{"compound": "Pt2In6Te", "space_group": "I4/mmm, #139", "system": "wavelength: 800, thickness: 10", "method": "PBE, from the optical spectrum", "free-carrier plasma energy [eV]": 4.88}
{"compound": "YPd7As2", "space_group": "I4/mmm", "method": "r2SCAN, from the optical spectrum", "free-carrier plasma energy [eV]": 3.93}
{"compound": "ordered Mg0.75Hg0.25", "space_group": "P6_3/mmc, #194", "method": "r2SCAN, from the optical spectrum", "free-carrier plasma energy [eV]": 6.36}
{"compound": "K2Na6Ni3Ga4", "space_group": "P-3m1, #164", "method": "r2SCAN+rVV10, from the optical spectrum", "free-carrier plasma energy [eV]": 4.13}
{"compound": "BaPd2Ge2", "space_group": "I4/mmm, #139", "system": "wavelength: 633, thickness: 10", "method": "PBEsol, from the optical spectrum", "free-carrier plasma energy [eV]": 4.88}
{"compound": "Pd2PtGa6", "space_group": "P-3m1, #164", "method": "r2SCAN, from the optical spectrum", "free-carrier plasma energy [eV]": 8.01}
{"compound": "Na2Sr2Hg", "space_group": "I4/mmm, #139", "system": "wavelength: 633, thickness: 10", "method": "PBEsol, from the optical spectrum", "free-carrier plasma energy [eV]": 3.45}
{"compound": "Be2AlB2", "space_group": "I4/mmm, #139", "method": "r2SCAN, from the optical spectrum", "free-carrier plasma energy [eV]": 8.26}
{"compound": "ThAl2C2", "space_group": "P6_3/mmc, #194", "method": "r2SCAN, from the optical spectrum", "free-carrier plasma energy [eV]": 3.28}
{"compound": "Li4Pd3Bi3", "space_group": "I-4m2, #119", "method": "r2SCAN, from the optical spectrum", "free-carrier plasma energy [eV]": 5.97}
{"compound": "Mg2PdIn2", "space_group": "I4/mmm, #139", "method": "r2SCAN+rVV10, from the optical spectrum", "free-carrier plasma energy [eV]": 6.51}
{"compound": "MgPdSb", "space_group": "P63mc", "method": "r2SCAN, from the optical spectrum", "free-carrier plasma energy [eV]": 5.00}
{"compound": "Li8AlN", "space_group": "P3m1, #156", "system": "wavelength: 800, thickness: 10", "method": "r2SCAN, from the optical spectrum", "free-carrier plasma energy [eV]": 5.13}
{"compound": "SnTaS2", "space_group": "P6_3/mmc, #194", "method": "r2SCAN, from the optical spectrum", "free-carrier plasma energy [eV]": 4.32}
{"compound": "K2Sr2Sb4I3", "space_group": "I4/mmm, #139", "method": "r2SCAN, from the optical spectrum", "free-carrier plasma energy [eV]": 4.86}
{"compound": "HfZrNi", "space_group": "Fmmm", "method": "r2SCAN, from the optical spectrum", "free-carrier plasma energy [eV]": 2.68}
{"compound": "YTaB4", "space_group": "Cmmm, #65", "method": "r2SCAN, from the optical spectrum", "free-carrier plasma energy [eV]": 2.51}
{"compound": "Ca2N", "space_group": "R-3m, #166", "method": "r2SCAN+rVV10, from the optical spectrum", "free-carrier plasma energy [eV]": 2.82, "expt.": "plasma energy 2.78 eV (Drude-Lorentz fit to reflectivity)"}
{"compound": "BaPtAl2", "space_group": "Cmcm, #63", "method": "r2SCAN, from the optical spectrum", "free-carrier plasma energy [eV]": 3.72}
{"compound": "Pt2In3", "space_group": "P-3m1, #164", "method": "r2SCAN, from the optical spectrum", "free-carrier plasma energy [eV]": 5.40}
{"compound": "BaGe3", "space_group": "Pm-3m, #221", "system": "wavelength: 800, thickness: 10", "method": "PBEsol, from the optical spectrum", "free-carrier plasma energy [eV]": 4.76}
{"compound": "BaBeAs2", "space_group": "I4/mmm, #139", "method": "r2SCAN+rVV10, from the optical spectrum", "free-carrier plasma energy [eV]": 3.88}
{"compound": "ZrBrCl2", "space_group": "Cmcm, #63", "method": "r2SCAN, from the optical spectrum", "free-carrier plasma energy [eV]": 2.56}
{"compound": "ThMo2Si2C", "space_group": "P4/mmm, #123", "method": "r2SCAN, from the optical spectrum", "free-carrier plasma energy [eV]": 3.89}
{"compound": "LiCaHg", "space_group": "Imm2, #44", "system": "wavelength: 633, thickness: 10", "method": "PBEsol, from the optical spectrum", "free-carrier plasma energy [eV]": 4.49}
{"compound": "Y2SbI2", "space_group": "P-3m1", "method": "r2SCAN+rVV10, from the optical spectrum", "free-carrier plasma energy [eV]": 3.04}
{"compound": "Ca2Pt", "space_group": "Pnma, #62", "method": "r2SCAN, from the optical spectrum", "free-carrier plasma energy [eV]": 2.83}
{"compound": "PdBi2", "space_group": "I4/mmm", "method": "r2SCAN, from the optical spectrum", "free-carrier plasma energy [eV]": 6.27}
{"compound": "BaAl3Ge", "space_group": "I4mm", "method": "r2SCAN, from the optical spectrum", "free-carrier plasma energy [eV]": 4.31}
{"compound": "Th4SbTe3", "space_group": "Pm-3m, #221", "method": "r2SCAN, from the optical spectrum", "free-carrier plasma energy [eV]": 4.88}
{"compound": "KSrNb2O6", "space_group": "P4/mmm, #123", "method": "r2SCAN, from the optical spectrum", "free-carrier plasma energy [eV]": 3.73}
{"compound": "PdInSb", "space_group": "I4/mmm", "method": "r2SCAN, from the optical spectrum", "free-carrier plasma energy [eV]": 5.72}